According to r²SCAN+rVV10 shifted to the HSE06 gap, C₁₃H₁₆N₂O₂S [P1̄, #2] has a long-wavelength limit of the optical refractive index n∞ of 1.82, a clamped-ion dielectric permittivity ε(∞) of 3.31, a refractive index at 589 nm of 1.90, a birefringence Δn at long wavelengths of 0.461, a refractive-index anisotropy at 589 nm of 0.577 and an Abbe number (νd) of 12.
According to r²SCAN shifted to the HSE06 gap, KLu(SeO₄)₂ [R3̄, #148] has a long-wavelength limit of the optical refractive index n∞ of 1.69, a clamped-ion dielectric permittivity ε(∞) of 2.84, a refractive index at 589 nm of 1.70, a birefringence Δn at long wavelengths of 0.017, a refractive-index anisotropy at 589 nm of 0.018 and an Abbe number (νd) of 55.
At the r²SCAN shifted to the HSE06 gap level, Ca₄Bi₂O₉ [P2₁/c, #14] shows a long-wavelength limit of the optical refractive index n∞ of 2.08, a clamped-ion dielectric permittivity ε(∞) of 4.31, a refractive index at 589 nm of 2.19, a birefringence Δn at long wavelengths of 0.025, a refractive-index anisotropy at 589 nm of 0.046 and a direct optical absorption onset E_onset at 1 μm⁻¹ of 2.60 eV.
According to r²SCAN+rVV10 shifted to the HSE06 gap, RbK₂Bi [Fm3̄m, #225] has a long-wavelength limit of the optical refractive index n∞ of 2.75, a clamped-ion dielectric permittivity ε(∞) of 7.58, a refractive index at 589 nm of 3.47, a direct optical absorption onset E_onset at 1 μm⁻¹ of 0.87 eV, a theoretical absorption onset relative to the band gap of 0.04 eV and a direct optical absorption onset E_onset at 10 μm⁻¹ of 2.08 eV.
At the r²SCAN shifted to the HSE06 gap level, Li₃Ca₂IrO₆ [C2/m, #12] shows a long-wavelength limit of the optical refractive index n∞ of 2.15, a clamped-ion dielectric permittivity ε(∞) of 4.61, a refractive index at 589 nm of 1.28, a birefringence Δn at long wavelengths of 0.087, a refractive-index anisotropy at 589 nm of 0.841 and a direct optical absorption onset E_onset at 1 μm⁻¹ of 1.82 eV.
According to r²SCAN shifted to the HSE06 gap, Sr₂BiCuO₆ [C2/m, #12] has a long-wavelength limit of the optical refractive index n∞ of 2.30, a clamped-ion dielectric permittivity ε(∞) of 5.28, a refractive index at 589 nm of 2.55, a birefringence Δn at long wavelengths of 0.370, a refractive-index anisotropy at 589 nm of 0.579 and a direct optical absorption onset E_onset at 1 μm⁻¹ of 2.59 eV.
At the r²SCAN+rVV10 shifted to the HSE06 gap level, C9H6O2 [P-1] shows a long-wavelength limit of the optical refractive index n∞ of 1.85, a clamped-ion dielectric permittivity ε(∞) of 3.42, a refractive index at 589 nm of 1.92, a birefringence Δn at long wavelengths of 0.612, a refractive-index anisotropy at 589 nm of 0.704 and an Abbe number (νd) of 15.
According to r²SCAN shifted to the HSE06 gap, Hf₃O₃N₂ [Cmcm, #63] has a long-wavelength limit of the optical refractive index n∞ of 2.19, a clamped-ion dielectric permittivity ε(∞) of 4.78, a refractive index at 589 nm of 2.25, a birefringence Δn at long wavelengths of 0.134, a refractive-index anisotropy at 589 nm of 0.159 and an Abbe number (νd) of 29.
At the r²SCAN+U shifted to the HSE06 gap level, ZnFeO(PO₄) [Cc, #9] shows a long-wavelength limit of the optical refractive index n∞ of 1.85, a clamped-ion dielectric permittivity ε(∞) of 3.42, a refractive index at 589 nm of 1.90, a birefringence Δn at long wavelengths of 0.171, a refractive-index anisotropy at 589 nm of 0.206 and an Abbe number (νd) of 21.
According to r²SCAN+rVV10 shifted to the HSE06 gap, HgNF [P21/c] has a long-wavelength limit of the optical refractive index n∞ of 1.90, a clamped-ion dielectric permittivity ε(∞) of 3.60, a refractive index at 589 nm of 2.00, a birefringence Δn at long wavelengths of 0.293, a refractive-index anisotropy at 589 nm of 0.407 and an Abbe number (νd) of 11.
At the r²SCAN shifted to the HSE06 gap level, Ti3SnO8 [Immm] shows a long-wavelength limit of the optical refractive index n∞ of 2.31, a clamped-ion dielectric permittivity ε(∞) of 5.32, a refractive index at 589 nm of 2.40, a birefringence Δn at long wavelengths of 0.195, a refractive-index anisotropy at 589 nm of 0.211 and an Abbe number (νd) of 18.
At the r²SCAN+rVV10 shifted to the HSE06 gap level, Rb₂TaOCl₅ [I4mm, #107] shows a long-wavelength limit of the optical refractive index n∞ of 1.78, a clamped-ion dielectric permittivity ε(∞) of 3.17, a refractive index at 589 nm of 1.82, a birefringence Δn at long wavelengths of 0.020, a refractive-index anisotropy at 589 nm of 0.032 and an Abbe number (νd) of 29.
According to r²SCAN+U+rVV10 shifted to the HSE06 gap, cesium trichlorovanadate(II) [P6₃/mmc, #194] has a long-wavelength limit of the optical refractive index n∞ of 1.76, a clamped-ion dielectric permittivity ε(∞) of 3.10, a refractive index at 589 nm of 1.79, a birefringence Δn at long wavelengths of 0.053, a refractive-index anisotropy at 589 nm of 0.061 and an Abbe number (νd) of 42.
At the r²SCAN shifted to the HSE06 gap level, Hf2Pd2InSb [I-42d] shows a long-wavelength limit of the optical refractive index n∞ of 4.29, a clamped-ion dielectric permittivity ε(∞) of 18.4, a refractive index at 589 nm of 4.74, a birefringence Δn at long wavelengths of 0.015, a refractive-index anisotropy at 589 nm of 0.443 and a direct optical absorption onset E_onset at 1 μm⁻¹ of 0.94 eV.
At the r²SCAN shifted to the HSE06 gap level, LaVN₃ [P1, #1] shows a long-wavelength limit of the optical refractive index n∞ of 3.06, a clamped-ion dielectric permittivity ε(∞) of 9.35, a refractive index at 589 nm of 3.72, a birefringence Δn at long wavelengths of 0.248, a refractive-index anisotropy at 589 nm of 0.769 and a direct optical absorption onset E_onset at 1 μm⁻¹ of 2.02 eV.
According to r²SCAN shifted to the HSE06 gap, NaScB₂O₅ [P2₁/c, #14] has a long-wavelength limit of the optical refractive index n∞ of 1.67, a clamped-ion dielectric permittivity ε(∞) of 2.78, a refractive index at 589 nm of 1.68, a birefringence Δn at long wavelengths of 0.076, a refractive-index anisotropy at 589 nm of 0.079 and an Abbe number (νd) of 57.
According to r²SCAN shifted to the HSE06 gap, LiBa₂Cu₃O₆ [Fmmm, #69] has a long-wavelength limit of the optical refractive index n∞ of 2.14, a clamped-ion dielectric permittivity ε(∞) of 4.59, a refractive index at 589 nm of 2.44, a birefringence Δn at long wavelengths of 0.150, a refractive-index anisotropy at 589 nm of 0.268 and a direct optical absorption onset E_onset at 1 μm⁻¹ of 2.11 eV.
At the r²SCAN+rVV10 shifted to the HSE06 gap level, Cs2Cu2HgCl6 [C2/m] shows a long-wavelength limit of the optical refractive index n∞ of 2.09, a clamped-ion dielectric permittivity ε(∞) of 4.39, a refractive index at 589 nm of 2.18, a birefringence Δn at long wavelengths of 0.144, a refractive-index anisotropy at 589 nm of 0.096 and a direct optical absorption onset E_onset at 1 μm⁻¹ of 1.51 eV.
At the r²SCAN shifted to the HSE06 gap level, Re₂O₃(PO₄)₂ [Pnma, #62] shows a long-wavelength limit of the optical refractive index n∞ of 2.37, a clamped-ion dielectric permittivity ε(∞) of 5.61, a refractive index at 589 nm of 3.54, a birefringence Δn at long wavelengths of 0.704, a refractive-index anisotropy at 589 nm of 2.269 and a direct optical absorption onset E_onset at 1 μm⁻¹ of 2.04 eV.
According to r²SCAN shifted to the HSE06 gap, ZnSnAsP [I2₁2₁2₁, #24] has a long-wavelength limit of the optical refractive index n∞ of 3.32, a clamped-ion dielectric permittivity ε(∞) of 11.0, a refractive index at 589 nm of 3.98, a birefringence Δn at long wavelengths of 0.032, a refractive-index anisotropy at 589 nm of 0.066 and a direct optical absorption onset E_onset at 1 μm⁻¹ of 1.22 eV.
At the r²SCAN shifted to the HSE06 gap level, Ra₂NpN₃ [Cmme, #67] shows a long-wavelength limit of the optical refractive index n∞ of 2.90, a clamped-ion dielectric permittivity ε(∞) of 8.44, a refractive index at 589 nm of 2.84, a birefringence Δn at long wavelengths of 0.280, a refractive-index anisotropy at 589 nm of 1.133 and a direct optical absorption onset E_onset at 1 μm⁻¹ of 1.15 eV.
At the r²SCAN+rVV10 shifted to the HSE06 gap level, Sr2CdCl6 [P21/c] shows a long-wavelength limit of the optical refractive index n∞ of 1.78, a clamped-ion dielectric permittivity ε(∞) of 3.16, a refractive index at 589 nm of 1.80, a birefringence Δn at long wavelengths of 0.018, a refractive-index anisotropy at 589 nm of 0.019 and an Abbe number (νd) of 44.
According to r²SCAN shifted to the HSE06 gap, FrBi(SeO₄)₂ [R3̄, #148] has a long-wavelength limit of the optical refractive index n∞ of 1.78, a clamped-ion dielectric permittivity ε(∞) of 3.16, a refractive index at 589 nm of 1.81, a birefringence Δn at long wavelengths of 0.015, a refractive-index anisotropy at 589 nm of 0.016 and an Abbe number (νd) of 32.
At the r²SCAN+U shifted to the HSE06 gap level, barium cobalt orthosilicate [P6₃, #173] shows a long-wavelength limit of the optical refractive index n∞ of 1.74, a clamped-ion dielectric permittivity ε(∞) of 3.02, a refractive index at 589 nm of 1.76, a birefringence Δn at long wavelengths of 0.012, a refractive-index anisotropy at 589 nm of 0.012 and an Abbe number (νd) of 45.
In experiments on RbFeMo2O8 (P-3m1), the electronic permittivity is 4.01 (single crystal, in the basal plane, FTIR reflectivity). According to r²SCAN+U shifted to the HSE06 gap, rubidium iron molybdate [P3̄m1, #164] has a long-wavelength limit of the optical refractive index n∞ of 1.90, a clamped-ion dielectric permittivity ε(∞) of 3.60, a refractive index at 589 nm of 1.96, a birefringence Δn at long wavelengths of 0.015, a refractive-index anisotropy at 589 nm of 0.011 and an Abbe number (νd) of 21.
According to r²SCAN+rVV10 shifted to the HSE06 gap, C₁₅H₂₂O [P2₁, #4] has a long-wavelength limit of the optical refractive index n∞ of 1.66, a clamped-ion dielectric permittivity ε(∞) of 2.75, a refractive index at 589 nm of 1.68, a birefringence Δn at long wavelengths of 0.120, a refractive-index anisotropy at 589 nm of 0.140 and an Abbe number (νd) of 37.
According to r²SCAN shifted to the HSE06 gap, AcScGa₂O₆ [R3̄, #148] has a long-wavelength limit of the optical refractive index n∞ of 1.87, a clamped-ion dielectric permittivity ε(∞) of 3.49, a refractive index at 589 nm of 1.90, a birefringence Δn at long wavelengths of 0.010, a refractive-index anisotropy at 589 nm of 0.011 and an Abbe number (νd) of 42.
At the r²SCAN shifted to the HSE06 gap level, LaWB₄ [Pbam, #55] shows a long-wavelength limit of the optical refractive index n∞ of 5.20, a clamped-ion dielectric permittivity ε(∞) of 27.1, a refractive index at 589 nm of 4.05, a birefringence Δn at long wavelengths of 0.349, a refractive-index anisotropy at 589 nm of 0.353 and a direct optical absorption onset E_onset at 1 μm⁻¹ of 0.57 eV.
At the r²SCAN+rVV10 shifted to the HSE06 gap level, KPdPS₄ [I4/mcm, #140] shows a long-wavelength limit of the optical refractive index n∞ of 2.16, a clamped-ion dielectric permittivity ε(∞) of 4.65, a refractive index at 589 nm of 2.28, a birefringence Δn at long wavelengths of 0.476, a refractive-index anisotropy at 589 nm of 0.619 and a direct optical absorption onset E_onset at 1 μm⁻¹ of 3.19 eV.
According to r²SCAN+rVV10 shifted to the HSE06 gap, SrAgScTe₃ [Cmcm, #63] has a long-wavelength limit of the optical refractive index n∞ of 3.02, a clamped-ion dielectric permittivity ε(∞) of 9.12, a refractive index at 589 nm of 3.76, a birefringence Δn at long wavelengths of 0.114, a refractive-index anisotropy at 589 nm of 0.646 and a direct optical absorption onset E_onset at 1 μm⁻¹ of 1.38 eV.
According to r²SCAN shifted to the HSE06 gap, BaUTiO₆ [P2₁/c, #14] has a long-wavelength limit of the optical refractive index n∞ of 1.99, a clamped-ion dielectric permittivity ε(∞) of 3.96, a refractive index at 589 nm of 2.04, a birefringence Δn at long wavelengths of 0.108, a refractive-index anisotropy at 589 nm of 0.094 and an Abbe number (νd) of 25.
At the r²SCAN+rVV10 shifted to the HSE06 gap level, Na₂SmBiSe₄ [P2/m, #10] shows a long-wavelength limit of the optical refractive index n∞ of 2.75, a clamped-ion dielectric permittivity ε(∞) of 7.56, a refractive index at 589 nm of 3.07, a birefringence Δn at long wavelengths of 0.210, a refractive-index anisotropy at 589 nm of 0.332 and a direct optical absorption onset E_onset at 1 μm⁻¹ of 2.68 eV.